Simulation summary

Crystal	Space group	Case	Functional	Remark	Result	experiment
Li3CuS2	Ibam	-	r²SCAN	-	EFG tensor eigenvalue Vzz for Cu -10.2 ×10²¹ V/m²; EFG asymmetry parameter η at the Cu site 0.19; Cu quadrupolar coupling constant CQ (absolute value) 54.4 MHz; max. NQR freq. (Cu) 27.4 MHz; EFG tensor eigenvalue Vzz for S 4.33 ×10²¹ V/m²; EFG asymmetry parameter η at the S site 0.06	-
ordered Hf0.5Zr0.5Ga3	P4/mmm, tetragonal	-	r²SCAN	-	CIE L* 80; a* (CIELAB colour) 5; CIE 1976 b* coordinate -3; C* value in CIELAB color space 5	-
PtNiZn3	C2/c	(010) surface, 13.6 Å film	r²SCAN	-	density of electronic states g(E) within roughly 0.2 eV on either side of the Fermi level 0.291 states/eV per atom	-
InZnBiS4	Imma, orthorhombic	holes	HSE06+SOC	-	S (600 K, doping 1e+18 cm⁻³) 725 uV/K; S (600 K, doping 1e+19 cm⁻³) 526 uV/K; S (600 K, doping 1e+20 cm⁻³) 329 uV/K; S (600 K, doping 1e+21 cm⁻³) 139 uV/K	-
FeO	Fm-3m	-	rev-vdW-DF2	-	E_form -1.01 eV/atom	formation enthalpy -271.9 kJ/mol (298 K)
Fm-3m Pd(100) on I41md NbAs(001)	-	-	r2SCAN+rVV10	-	minimum interfacial distance 2.42 angstrom	-
C2H7N3S2	P-1, triclinic	-	rVV10	doubtful	harmonic average of the effective mass of holes over crystal directions 3.978 mₑ	-
Ru2CaBa3O9	P-3m1, trigonal	Ca and Ru on each other's sites, charge: 0	r²SCAN	-	antisite pair formation energy (nearby sites) 3.43 eV	-
Ba2CeMnO5	Cmc21	ion: O, by: vacancy, directions: 1	a search for hops corrected in HSE06 (with a learned potential, which alone relaxed some or all structures)	here with no correction for the supercell's size	HSE06 migration energy for vacancy-mediated O diffusion along the most favorable pathway 1.03 eV	-
BaSeF6	R-3m, rhombohedral	electrons	HSE06+SOC	-	S (900 K, doping 1e+18 cm⁻³) -817 uV/K; S (900 K, doping 1e+19 cm⁻³) -619 uV/K; S (900 K, doping 1e+20 cm⁻³) -421 uV/K; S (900 K, doping 1e+21 cm⁻³) -224 uV/K	-
orthorhombic NaClO4	Cmcm	-	HSE06	-	optical permittivity ε_opt 2.14; refraction index 1.46; optical birefringence 0.015; below-bandgap Fresnel reflectance 0.035; αe 5.20 Å³ per formula unit	refractive index 1.4617 (at 589 nm, anisotropic crystal), size of the birefringence 0.012
Sc6In2CO	Fm-3m	-	r²SCAN	-	average atomic basin volume of scandium from Bader analysis 12.1 Å^3; average atomic basin volume of indium from Bader analysis 38.8 Å^3; average atomic basin volume of carbon from Bader analysis 17.3 Å^3; average atomic basin volume of oxygen from Bader analysis 12.9 Å^3	-
Mo3Zn electrode on a-SiO2	-	-	r2SCAN with HSE06 band edges	a learned potential made the glass; doubtful	ΦBp 5.319 eV	-
In3Ga5P2As6	R3m	+1.2% shear strain between [1-100] and [0001]	r²SCAN	-	average nearest-neighbour interatomic distance 2.470 angstrom; shortest P nearest-neighbour distance 2.368 angstrom; first-shell P bond distance (max.) 2.555 angstrom	-
O'3-NaNiO2	C2/m	-	r2SCAN+U	-	compression modulus 126 GPa	bulk modulus 119.6 GPa (monoclinic Jahn-Teller distorted layered, 290 K, high-pressure neutron powder diffraction)
C7H5NS5	P-1, triclinic	-	r2SCAN+D4	doubtful: the cells may differ in a second way, such as a distortion that only some of them made, so their differences needn't come from the stated change	harmonic average of the effective mass of holes over crystal directions 1.776 mₑ	-
SnCrRbTe3	P21/m, monoclinic	-	r2SCAN+SOC	-	orbital magnetic moment of chromium with spins along the b axis 0.021 μ_B	-
oP10-CrB4 (001)/monoclinic Ta2O5 (100) interface	-	-	r2SCAN+rVV10	this method failed a lab check: work of separation	ideal work of separation (W_sep) 1.73 J/m²	-
Ru6ZrY5	Immm, orthorhombic	-	r²SCAN	-	compression modulus 129 GPa	-
Rh3InNa4O8	R-3m, rhombohedral	-	r²SCAN	-	distance to the convex hull 15 meV per atom; atomisation energy per atom 4.33 eV/atom; ρ 6.00 g cm⁻³	-
Pt2EuSi2	I4/mmm, tetragonal	-	r²SCAN	-	bandwidth of hyperbolic dispersion 0.00 eV; mean imaginary part of the interband dielectric function from 800 to 2500 nm 43	-
In4S3	C2/m, monoclinic	-	r²SCAN	-	G 13 GPa; Young's modulus E 34 GPa	-
RhBiSr3O6	R-3c, rhombohedral	-	r²SCAN	-	average atomic basin volume of strontium from Bader analysis 16.2 Å^3; average atomic basin volume of bismuth from Bader analysis 19.4 Å^3; average atomic basin volume of rhodium from Bader analysis 11.4 Å^3; average atomic basin volume of oxygen from Bader analysis 13.6 Å^3	-
ScAgTe3	Cmcm, orthorhombic	nonmagnetic calculation	r2SCAN+rVV10	-	theoretical band gap Eg 0.00 eV	-